Simulation summary

sodium gold selenide (NaAuSe2) (P2_1/c) by r2SCAN -> mean electron mass 1.10 electron masses
C4H10N2O4 (Pccn), +2% biaxial strain in the (010) plane by PET-MAD-S 1.6+D3(BJ) (machine-learned potential) -> volume 8.6 Å³ per atom [expt.: unstrained C4H10N2O4 (Pccn): volume = 8.60 Å³/atom (293 K, diffraction)]
barium strontium aluminum oxide (BaSrAl4O8) (P1) by MS0 (remark: doubtful) -> hole mass (harmonic mean over directions) 6.747 m_e
Ni5ZnAl4 (P4/mmm) by r2SCAN (remark: metallic, and in good metals electrons carry most of the heat) -> bulk over shear modulus 2.37, longitudinal sound speed 6.43 km/s, transverse sound speed 3.34 km/s, mean sound speed 3.74 km/s, Debye temperature 490 K, minimum lattice thermal conductivity 1.4 W/(m K)
zirconium tungsten oxide (ZrW2O8) (Pmn2_1) by r2SCAN -> refractive indices for light polarised (along a) 1.838, refractive indices for light polarised (along b) 1.798, refractive indices for light polarised (along c) 1.821
ZrFe4Pd (F-43m) by r2SCAN -> reflectance (450 nm) 54 %, reflectance (550 nm) 63 %, reflectance (633 nm) 62 %, reflectance (650 nm) 62 %
calcium iron nickel phosphide (Ca2FeNi3P4) (P-4m2) by r2SCAN -> elastic constant (C11) 190 GPa, elastic constant (C12) 66.7 GPa, elastic constant (C13) 82.8 GPa, elastic constant (C33) 185 GPa, elastic constant (C44) 69.2 GPa, elastic constant (C66) 45.9 GPa
Sr-Sn compound Sr2Sn3 (Immm) by r2SCAN -> interband ε2 (3 eV) 11, interband ε2 (5 eV) 5.0
wurtzite CdSe (P63mc) by HSE06 -> calculated least direct gap 1.53 eV, density 5.48 g/cm³, energy above competing phases -432 meV/atom [expt.: band gap = 1.75 eV (hexagonal), density = 5.74 g/cm³ (300 K)]
Pt-In compound PtIn5 (P2_1/m) by r2SCAN -> reflectance (450 nm) 75 %, reflectance (550 nm) 76 %, reflectance (633 nm) 77 %, reflectance (650 nm) 77 %
Sc2Ru2Al (Immm), +1.6% biaxial strain in the (001) plane, other dimensions held by PBEsol -> density of states within about 0.2 eV of the Fermi level 0.672 states/eV per atom, energy relative to the unstrained cell 9.314 meV/atom, mean in-plane stress, positive in tension 5.282 GPa
Ni-Zn-Bi compound NiZnBi (P2_1/m) by r2SCAN -> states at Fermi level with spin-orbit coupling 0.34 per eV per atom